At the r2SCAN level, ordered Ta$_{0.75}$Nb$_{0.25}$MnCo$_{2}$Sb$_{2}$ in C2, no. 5 shows a mass per unit volume of 9.30 g/cc, an energy relative to competing phases of -1 meV atom⁻¹, a crystal binding energy relative to isolated atoms of 4.50 eV/atom and a N(E$_{F}$) of 0.35 per eV per atom. At the PBEsol level, the (001) surface of ZrCoGe in P4/nmm (12.8 Å film) shows a density of states N(E) averaged over approximately E$_{F}$ ± 0.2 eV of 0.836 states/eV per atom. At the r2SCAN level, CaRuAl11 in C2/m shows an unscreened plasma energy of the conduction electrons of 5.01 eV, a smallest principal Drude plasma energy ħω_p of 4.08 eV, a lowest plasmon energy ħω_pl of 15.93 eV, a −Re(ε)/Im(ε) at a wavelength of 633 nm of 0.42, an absorptance averaged over the solar spectrum in the opaque limit of 28 % and a fraction of daylight transmitted by a 10-nm-thick film of 13 %. According to r²SCAN+D3(BJ), Sr2H4SeS3 in Cm has a formation energy from the elements of -1.07 eV/atom. According to PET-OMat-S (machine-learned potential), Co$_{2}$Ta in C2/m, no. 12 has a mean atomic volume of 12.8 Å³ per atom. Measurements on Co2Ta (Fd-3m) find a volume of 12.59 Å³/atom (diffraction). According to r2SCAN, Au$_{5}$Ca$_{6}$Ge in Cmmm, no. 65 has a minimum Ca–Ge interatomic distance of 3.10 angstrom and a minimum Ca–Au interatomic distance of 3.12 angstrom. According to r²SCAN+rVV10, CsBr$_{2}$F in P4/mmm, no. 123 has a m$_{n}$* parallel to the (001) plane of 2.9 m₀ and a m$_{e}$* along c of 0.16 m₀. According to r2SCAN, NiLaGe$_{3}$ in Cmmm, no. 65 has a formation energy from the elements of -0.63 eV/atom. According to r²SCAN+rVV10, ZrGeTeSe$_{3}$ in Cmc2$_{1}$, no. 36 has an E$_{hull}$ of 71 meV atom⁻¹, a crystal binding energy relative to isolated atoms of 4.24 eV/atom, a mass per unit volume of 5.65 g/cc and a formation energy with SOC of -0.798 eV/atom. According to r2SCAN, Al$_{3}$Pd$_{3}$ZrY$_{2}$ in Amm2, no. 38 has a shear modulus of 38 GPa and a tensile modulus of 103 GPa. At the r²SCAN+rVV10 with HSE06 band edges level, the Y self-interstitial in ZnY$_{2}$Se$_{4}$ spinel (in the growth that favours it most) (remark: further charges may be stable) shows a formation energy (charge +3, Fermi level at VBM) of -2.55 eV, a formation energy (charge +2, Fermi level at VBM) of -1.61 eV, a formation energy (charge +1, Fermi level at VBM) of -0.61 eV and a formation energy (charge 0, Fermi level at VBM) of 0.43 eV. At the r²SCAN + SOC level, cubic TaNaO$_{3}$ shows a r2SCAN+SOC band gap of 2.66 eV. Measurements on TaNaO3 (perovskite, Pnma) find a band gap of 4.0 eV (approximate). At the r²SCAN50 level, AsOF in Pna21 (+3% uniaxial strain along [001]) shows a calculated bandgap energy of 8.32 eV. At the r²SCAN+rVV10 level, ReBr5 in P-1 shows a calculated bandgap energy of 0.00 eV. According to r²SCAN+rVV10, Ca$_{2}$PCl in R-3m, no. 166 has a magnetization M of 0.00 Bohr magnetons per atom. According to LDA, BClBrI in P2$_{1}$/m, no. 11 has a min. optical phonon freq. at Γ (imag. as negative) of 26.94 cm-1. According to r²SCAN+U+rVV10, C14H30CoN2O16 in P-1 has an EFG tensor eigenvalue V$_{zz}$ for N of -2.87 ×10²¹ V/m², a N quadrupolar asymmetry parameter η$_{Q}$ of 0.71, a N NQCC (absolute value) of 1.42 MHz, a position of the highest-frequency peak in the nitrogen NQR spectrum of 1.32 MHz, an EFG tensor eigenvalue V$_{zz}$ for Co of -11.2 ×10²¹ V/m² and a Co quadrupolar asymmetry parameter η$_{Q}$ of 0.46. At the r²SCAN with HSE06 band edges level, an Al dopant on a Sn site in SnPtCa$_{2}$O$_{6}$ in P2$_{1}$/c, no. 14 (in the growth that favours it most) (remark: further charges may be stable) shows a formation energy (charge -1, Fermi level at VBM) of 1.77 eV. According to r2SCAN, InIrHf$_{2}$ in P4/mmm, no. 123 has an electronic density of states N(E$_{F}$) with SO coupling of 0.63 per eV per atom. According to PBEsol, the (001) surface of WCa$_{2}$O$_{5}$ in C2, no. 5 (16.1 Å film) has a surface energy γ of 0.63 J/m2. According to r²SCAN+rVV10, La4YS7 in Cm has a (ρλ)_max (worst transport axis) of 260 ×10⁻¹⁶ Ω m². At the r²SCAN+U and HSE06 level, Ge$_{2}$MoO$_{6}$ in C2/c, no. 15 shows a high-frequency dielectric constant ε$_{∞}$ of 3.70, an ionic dielectric constant of 7.06, a refractive index of 1.92, a birefringence δ of 0.097, a reflectance R (hν < E$_{g}$) of 0.100 and an α$_{el}$ of 13.5 Å³ per formula unit. According to r²SCAN with HSE06 band edges, a Si dopant on an Al site in AlGaZn$_{3}$Se$_{6}$ in R3, no. 146 has a number of unpaired electrons per defect of charge +1 of 0.00, a number of unpaired electrons per defect of charge 0 of 1 and a number of unpaired electrons per defect of charge -1 of 0.00. According to r²SCAN+rVV10 with HSE06 band edges, KMgF$_{3}$(100) on a Cu$_{2}$ZnSnS$_{4}$(001) substrate, coincidence cell 2 has a valence band offset of KMgF$_{3}$ with respect to Cu$_{2}$ZnSnS$_{4}$ of -3.98 eV and a conduction band offset of KMgF$_{3}$ with respect to Cu$_{2}$ZnSnS$_{4}$ of 4.49 eV.